Calculated properties

r2SCAN meta-GGA run on CaNi₄O₈ [R3̄m] finished: crystal density = 4.34 g/cc, E_compound − E_competing phases = -22 meV atom⁻¹, cohesion energy = 4.73 eV/atom
r2SCAN meta-GGA run on Ni₅CuZn₄ [P4/mmm] finished: ω_p = 5.15 eV, √⟨v_F²⟩ = 5.17 ×10⁵ m/s, product of electrical resistivity ρ and carrier mean free path λ = 10.5 ×10⁻¹⁶ Ω m², smallest principal plasma frequency = 4.55 eV, ħω_p (max) = 5.43 eV, ρλ along the most favorable axis = 8.88 ×10⁻¹⁶ Ω m²
r2SCAN meta-GGA run on K2NaTa3O9 [P-3m1] finished: a-axis length = 5.623 Å, cell length c = 6.882 Å, crystal density = 6.944 g/cc, nearest-neighbor distance averaged over all atoms = 2.150 Å
r²SCAN with HSE06 band edges run on LiNbO3-type ZnSnO₃ [R3c], O monovacancy finished: unpaired-spin count for q = +2 = 0.00, unpaired-spin count for q = +1 = 1, unpaired-spin count for q = 0 = 0.00
r2SCAN meta-GGA run on CaZrIr [P4/nmm], recoil-free γ-ray resonance absorption by iridium-193 finished: isomer shift at Ir nuclei with respect to a metallic Ir absorber = 2.70 mm/s
r2SCAN meta-GGA run on BaEr4Si5O17 [P21/m] finished: m_e* at 6° from [101] = 0.46 m₀, effective mass of electrons along the crystallographic b axis = 0.48 m₀, m_e* at 6° from [101̄] = 0.49 m₀
r2SCAN meta-GGA run on La3MnFe8 [R3m] finished: Mn local moment = 3.95 μB
r²SCAN and r²SCAN+rVV10 run on AlAsS4 [I222] finished: high-frequency dielectric constant = 4.28, ε_ion = 1.29, refractive index = 2.07, n_max − n_min = 0.358, optical reflectivity at photon energies below E_g = 0.121, α_e = 19.1 Å³ per formula unit
r²SCAN+rVV10 run on B-ended aluminium diboride-type TaB₂(0001) with a Ru(0001) overlayer (remark: this method failed its lab check) finished: interfacial cleavage energy = 4.78 J/m², interfacial work of adhesion (bounded above by 2γ of the metal) = 4.78 J/m², Young's contact angle = 62 °
r²SCAN+D3 run on BeBr₂ [Ibam] finished: volume per atom = 26.5 Å^3/atom; vs observed: volume = 26.77 Å³/atom (diffraction)
MACE-MPA-0 (machine-learned potential) run on ordered Zr₀.₇₅Ti₀.₂₅Si [Pm] finished: heat of formation = -0.88 eV/atom
r²SCAN+U run on CaVO₃ [P1̄] finished: crystal density = 4.28 g/cc; vs observed: CaVO3 (perovskite type, Pnma): density = 4.291 g/cm³ (X-ray cell volume)
r²SCAN shifted to the HSE06 gap run on LiAcOsH₆ [P6̄m2] finished: calculated absorption threshold measured from the band-gap energy = 0.61 eV, photon energy hν at the 10 per micron onset of direct absorption = 2.51 eV, coefficient of direct absorption for 589 nm light = 5.1 per μm, ideal solar conversion efficiency of a 0.5 micron thick PV cell without phonon-assisted absorption = 16.2 %
r2SCAN meta-GGA run on KNiPaS3 [Cmcm] finished: m_h* (∥ a) = 1.1 m₀, m_h* along c = 14 m₀
r2SCAN meta-GGA run on YMn₃Pd₁₂ [P4/mmm] finished: calculated energy gap = 0.00 eV
r²SCAN with HSE06 band edges run on SrWON2 [P1], Sr on W's site, site 1a at 0.64 0.62 0.11 (remark: further charges may be stable) finished: ZPL energy for electron capture by the 0 charge state = 0.86 eV, lattice relaxation energy for electron capture by the 0 charge state = 0.56 eV, average phonon energy for electron capture in charge state 0 = 98 meV, classical electron capture barrier for charge state 0 = 0.04 eV
r²SCAN+rVV10 run on ordered CdTe₀.₅Se₀.₅ [P4̄m2], (100)-oriented surface, terminated by a half layer of CdTe, with CdSe beneath finished: shift of the outer Cd atoms toward the vacuum, relative to the slab midplane = -0.69 Å, shift of the outer Te atoms toward the vacuum, relative to the slab midplane = 0.32 Å
HSE06 hybrid DFT run on BeSnGe₂P₄ [I4̄] finished: calculated energy gap = 0.00 eV
r2SCAN meta-GGA run on CaAgAsO4 [Cmcm] finished: B/G = 2.53, v_l = 5.47 km s⁻¹, v_t = 2.78 km s⁻¹, mean sound speed = 3.12 km s⁻¹, Debye temperature = 386 K, minimum lattice thermal conductivity = 1.1 W m⁻¹ K⁻¹
r2SCAN meta-GGA run on MnRhZnGa [F4̄3m] finished: volume per atom = 13.7 Å^3/atom
r2SCAN meta-GGA run on LaMn₆GaGe₅ [Amm2] finished: electronic density of states at the Fermi level N(E_F) = 0.35 per eV per atom
SevenNet-l3i5 (machine-learned potential) run on Cu₃PSe₄ [Pmn2₁], +3% uniaxial strain along [100], other dimensions held finished: energy difference ΔE with respect to the unstrained lattice = 4.518 meV atom⁻¹, uniaxial stress (+ tensile, − compressive) = 2.245 GPa
r2SCAN meta-GGA run on SrMnN₂ [P2₁/c] finished: vibrational Helmholtz energy A_vib at 50 K = 59 meV atom⁻¹, vibrational Helmholtz energy A_vib at 100 K = 56 meV atom⁻¹, vibrational Helmholtz energy A_vib at 200 K = 44 meV atom⁻¹, vibrational Helmholtz energy A_vib at 298 K = 24 meV atom⁻¹, vibrational Helmholtz energy A_vib at 600 K = -75 meV atom⁻¹, vibrational Helmholtz energy A_vib at 1000 K = -262 meV atom⁻¹
HSE06 hybrid DFT run on ordered Ba₀.₅Ca₀.₅CO₃ [P321] finished: net magnetic moment μ = 0.00 μ_B/atom